DFT results

AcNdK2Te4 in P2/m, monoclinic; r2SCAN+rVV10 shifted to the HSE06 gap (remark: 4f levels left out); calculated onset above band gap: 0.52 eV; onset of direct absorption at 10 per μm: 2.85 eV; direct absorption at 589 nm: 0.00 per μm; efficiency of an ideal solar cell 0.5 μm thick by direct absorption: 8.9 %
CaPS3 in R-3, sheet, 1 layer; PET-MAD-S 1.6+D3(BJ) (machine-learned potential); cleavage energy: 0.24 J/m2
alpha-sodium antimony disulfide; B3LYP; calculated band gap: 2.30 eV [experimental value: optical gap = 1.73 eV (at room temperature, by diffuse reflectance, on a powder)]
Bi2SnIn2Au7 in C2/m, monoclinic; DFT (r2SCAN); calculated band gap with spin-orbit coupling: 0.00 eV
Ag3SF in R3, rhombohedral, free holes; HSE06+SOC; highest power factor over relaxation time (with a coefficient of at least 100 microvolt per K, 300 K): 18 ×10¹⁰ W/(m K² s)
HgAlBSnO6 in R3; hybrid DFT (HSE06); volume: 11.9 Å³/atom
BaZnP2O7 (barium zinc pyrophosphate) in P-1, triclinic, N_{O}, site 2i at 0.27 0.63 0.09; hybrid DFT (HSE06); transition level above valence band (+1/0): 0.61 eV; transition level below conduction band (+1/0): 5.90 eV; transition level above valence band (0/-1): 2.30 eV; transition level below conduction band (0/-1): 4.21 eV
ZnO (zinc(II) oxide), H_{O}; hybrid DFT (HSE06) (remark: further charges may be stable); transition level below conduction band (+1/0): 0.03 eV [experimental value: ZnO (wurtzite, P63mc): defect level below the conduction band = 0.05 eV (single crystal, for H, donor, Hall effect vs temperature)]